Task: estimate the r²SCAN+rVV10 result for Ba2InSe4 in P21/c.
Answer: mean atomic volume 31.6 Å³ per atom

Q: What does DFT-PBEsol give for BeZn3SSe3 in P3m1?
A: The static dielectric constant κ is 9.2.

Task: estimate the r²SCAN+rVV10 with HSE06 band edges result for F$_{\mathrm{Se}}$ in cubic Cd$_8$Te$_7$Se in F-43m (in the growth that favours it most).
Answer: formation energy with the Fermi level at midgap 1.24 eV

Q: What does r²SCAN with HSE06 band edges give for C49-TiSi2 on Si(111), with segregated La (remark: this method failed its lab check)?
A: The n-SBH is 0.30 eV and the p-SBH is 0.82 eV.

Q: What does DFT-r2SCAN give for rhombohedral ScHf$_2$Ru$_4$Al in R-3m?
A: The principal EFG component V$_{zz}$ at the Sc site is 0.51 ×10²¹ V/m², the Sc-site field-gradient asymmetry parameter is 0.00, the magnitude of e²qQ/h at the Sc site is 2.72 MHz, the maximum scandium nuclear quadrupole resonance (NQR) frequency is 0.582 MHz, the principal EFG component V$_{zz}$ at the Hf site is 1.25 ×10²¹ V/m² and the Hf-site field-gradient asymmetry parameter is 0.00.

Task: estimate the DFT-r2SCAN result for 6H-Ba$_3$SmRu$_2$O$_9$.
Answer: bulk modulus B$_0$ 127 GPa

Q: What does DFT-r2SCAN give for rhombohedral In$_6$Bi(11-20) in R-3 (In-terminated, with In and In beneath)?
A: The surface energy per unit area is 0.36 J/m².

Q: What does DFT-r2SCAN give for monoclinic Cu$_5$V$_2$O$_{10}$(10-2) in P2$_1$/c (terminated by 0.5 O (out of 2 O), with Cu (out of Cu$_2$O), a half-occupied layer of O, Cu, O, a half-occupied layer of O, CuO (out of Cu$_2$O), 1.5 O (out of 2 O) and VO beneath, from the bulk band edges)?
A: The E$_{vac}$ − E$_{CBM}$ is 5.22 eV.

Task: estimate the HSE06 with spin–orbit coupling result for n-type conduction in hexagonal CrN$_2$ in P-6m2.
Answer: thermopower at 900 K for a doping level of 1e+18 cm⁻³ 21 μV/K, thermopower at 900 K for a doping level of 1e+19 cm⁻³ -253 μV/K, thermopower at 900 K for a doping level of 1e+20 cm⁻³ -274 μV/K and thermopower at 900 K for a doping level of 1e+21 cm⁻³ -123 μV/K

Q: What does DFT-r2SCAN give for orthorhombic CaHfCu$_{10}$ in Pmmm?
A: The interband part of Im ε(ω) at a photon energy of 0.5 eV is 114, the interband part of Im ε(ω) at a photon energy of 0.75 eV is 67, the interband part of Im ε(ω) at a photon energy of 1 eV is 38, the interband part of Im ε(ω) at a photon energy of 1.25 eV is 20, the interband part of Im ε(ω) at a photon energy of 1.5 eV is 14 and the interband part of Im ε(ω) at a photon energy of 2 eV is 11.

Q: What does DFT-HSE06 give for Ti substituting for Zr (site 1 of 2) in Zr3Ta4C7 in C2/m (1 in 9)?
A: The substitution energy E$_{sub}$ is 0.31 eV.

Q: What does DFT-r2SCAN give for tetragonal La$_2$RuIr$_3$P$_4$ in P-4m2?
A: The optical reflectivity R at 450 nm is 42 %, the optical reflectivity R at 550 nm is 44 %, the optical reflectivity R at 633 nm is 43 % and the optical reflectivity R at 650 nm is 43 %.

Q: What does SevenNet-l3i5 (machine-learned potential) give for Y2Si2Se7 in C2/m?
A: The lowest zone-center optical phonon frequency (negative if imaginary) is -89.04 cm-1.

Task: estimate the DFT-r2SCAN result for PrRu₂Al₁₀ in Cmcm.
Answer: PDOS(E$_F$) of praseodymium 5d orbitals per eV per atom of Pr 0.38, PDOS(E$_F$) of ruthenium 4d orbitals per eV per atom of Ru 0.26 and PDOS(E$_F$) of aluminum 3p orbitals per eV per atom of Al 0.14

Task: estimate the DFT-r2SCAN result for tetragonal La$_8$Zn in I4/mmm.
Answer: PDOS(E$_F$) of lanthanum 5d orbitals per eV per atom of La 1.22, PDOS(E$_F$) of lanthanum 4f orbitals per eV per atom of La 0.14 and PDOS(E$_F$) of zinc 3d orbitals per eV per atom of Zn 0.015

Q: What does DFT-r2SCAN give for monoclinic CrNb$_2$Se$_4$(20-1) in C2/m (Se-terminated, with Se and Nb beneath)?
A: The perpendicular relaxation of the outermost selenium atoms away from the slab's central plane is -0.01 Å.

Q: What does r²SCAN+rVV10 give for monoclinic Ba$_3$In$_4$Bi$_2$ in C2/m?
A: The interband part of Im ε(ω) at a photon energy of 0.5 eV is 32, the interband part of Im ε(ω) at a photon energy of 0.75 eV is 21, the interband part of Im ε(ω) at a photon energy of 1 eV is 15, the interband part of Im ε(ω) at a photon energy of 1.25 eV is 17, the interband part of Im ε(ω) at a photon energy of 1.5 eV is 19 and the interband part of Im ε(ω) at a photon energy of 2 eV is 21.

Q: What does r²SCAN+U give for orthorhombic CsAgFeF$_6$ in Pnma?
A: The computed E$_{gap}$ is 0.83 eV.

Task: estimate the DFT-HSE06 result for Be2BO3F in R-3c.
Answer: cell parameter a 4.431 Å and cell length c 25.03 Å
As measured, it has a = 4.443, c = 24.956 Å (153 K, diffraction).

Task: estimate the r²SCAN+rVV10 result for orthorhombic RaInP in Pnma.
Answer: interband part of Im ε(ω) at a photon energy of 0.5 eV 14, interband part of Im ε(ω) at a photon energy of 0.75 eV 9.0, interband part of Im ε(ω) at a photon energy of 1 eV 5.6, interband part of Im ε(ω) at a photon energy of 1.25 eV 5.2, interband part of Im ε(ω) at a photon energy of 1.5 eV 4.8 and interband part of Im ε(ω) at a photon energy of 2 eV 11

Task: estimate the DFT-r2SCAN result for hexagonal Ti$_4$AlCN$_2$ in P6$_3$/mmc.
Answer: interband part of Im ε(ω) at a photon energy of 3 eV 13 and interband part of Im ε(ω) at a photon energy of 5 eV 10

Task: estimate the DFT-r2SCAN result for tetragonal YCuBN in P4/nmm.
Answer: mean atomic volume 11.8 Å³ per atom

Q: What does r²SCAN+rVV10 give for Fe$_2$O$_3$(10-11)/InTaO$_4$(010)?
A: The interface separation energy is 1.44 J/m², the minimum atom–atom distance between film and substrate is 2.03 Å and the interfacial dipole is 0.51 eV.

Task: estimate the DFT-r2SCAN result for rhombohedral Rb$_2$MnIr$_3$O$_{12}$ in R-3m.
Answer: nearest-neighbour bond length d(Mn–O) 1.86 Å, nearest-neighbour bond length d(Ir–O) 1.87 Å and nearest-neighbour bond length d(Rb–O) 3.06 Å